Computed values

1. La₂NiFeO₆ (C2/m, monoclinic): r2SCAN+U ⟨q_Bader⟩(La) 2.16 e, ⟨q_Bader⟩(Ni) 1.40 e, ⟨q_Bader⟩(Fe) 1.93 e, ⟨q_Bader⟩(O) -1.27 e
2. Zr4O7(O2) (P1): r²SCAN modulus of elasticity in shear 87 GPa, elastic modulus (E) 227 GPa
3. Ba6Sc2Ga4O15 (P2/c): r²SCAN m_h* (33° from a*) 4.2 m0, hole eff. mass (10° from [10−1]) 7.0 m0, hole effective mass along the b axis 8.3 m0
4. Fm-3m Au(111) on I4/mcm Hf2Ge(112): r2SCAN+rVV10 interfacial work of separation 3.58 J m⁻², d_min (film–substrate) 2.58 angstrom, V_CPD 1.97 eV
5. NaCl-type CdSe: r2SCAN+D3(BJ) theoretical density 7.026 g cm⁻³, ⟨d_NN⟩ 2.828 angstrom, unit-cell parameter a 5.656 angstrom, shortest Cd–X distance (X any atom) 2.828 angstrom [experiment: CdSe (P63mc): density 5.66 g/cm³]
6. Li2TiS3 (C2/m): r2SCAN shifted to the HSE06 gap long-wavelength limit of the optical refractive index n_∞ 2.94, electronic contribution to the dielectric constant 8.64, n at 589 nm 4.43, birefringence Δn at long wavelengths 0.325, birefringence (λ = 589 nm) 1.300, direct absorption onset at α = 1 μm⁻¹ 1.97 eV
7. Nb₅Te (Cmmm, orthorhombic): r²SCAN (remark: elastically unstable) second-order elastic constant C11 252 GPa, second-order elastic constant C12 132 GPa, second-order elastic constant C13 112 GPa, second-order elastic constant C22 263 GPa, second-order elastic constant C23 136 GPa, second-order elastic constant C33 258 GPa
8. MnP₄O₁₁ (P-1, triclinic): r2SCAN + SOC magneto-crystalline anisotropy energy density K_MCA 0.0095 MJ/m³, anisotropy energy E_ani 0.012 meV per magnetic atom
9. cubic K₃AlF₆, -2% (001) biaxial strain: G0W0+BSE E_b^exc of the direct-exciton ground state 1.697 eV, real part of the complex refractive index at 589 nm with excitonic effects 1.393 [experiment: unstrained K3AlF6 (I41/a): refractive index 1.377 (at 589 nm)]
10. LaFe3(BO3)4 (R32): r2SCAN + SOC magneto-crystalline anisotropy energy density K_MCA -0.13 MJ/m³, anisotropy energy E_ani -0.055 meV per magnetic atom
11. SrTiO₃ (R-3c, rhombohedral), holes: HSE06 + SOC Seebeck coefficient (1e+18 cm⁻³ doping, 300 K) 741 uV/K, Seebeck coefficient (1e+19 cm⁻³ doping, 300 K) 543 uV/K, Seebeck coefficient (1e+20 cm⁻³ doping, 300 K) 346 uV/K, Seebeck coefficient (1e+21 cm⁻³ doping, 300 K) 159 uV/K
12. 2H-AgNiO₂ (P6₃/mmc, hexagonal): r²SCAN max. atomic moment 0.98 μB, J_s 0.26 T, absolute spin polarisation at the Fermi level 100 %, energetic preference for ferromagnetism over the lowest-lying alternative ordering 13 meV per magnetic atom [experiment: AgNiO2 (2H delafossite, charge-ordered tripled cell, P6322): ordered moment 1.552 μB (for Ni, 4 K, neutron powder diffraction)]
13. TlBa3I2 (Immm): r2SCAN+rVV10 electric field gradient (EFG) V_zz at thallium nuclei 37.8 ×10²¹ V/m², EFG asymmetry parameter η at the Tl site 0.05, electric field gradient (EFG) V_zz at iodine nuclei 2.19 ×10²¹ V/m², EFG asymmetry parameter η at the I site 0.14, magnitude of the I quadrupole coupling constant 36.5 MHz, highest ν_NQR(I) 10.9 MHz
14. MgNiFe4O8 (R3m): r2SCAN+U E_hull 32 meV per atom, theoretical density 4.84 g cm⁻³
15. Ti₅Si₃(10-10) on a Bi₄Ge₃O₁₂(110) substrate: r2SCAN+rVV10 with HSE06 band edges (remark: this method failed a lab check: a barrier's change between two metals on one substrate) hole injection barrier 3.06 eV
16. a-Al₂O₃ covered by Bi₃Zr: r2SCAN with HSE06 band edges (remark: a learned potential made the glass; doubtful) hole injection barrier 4.198 eV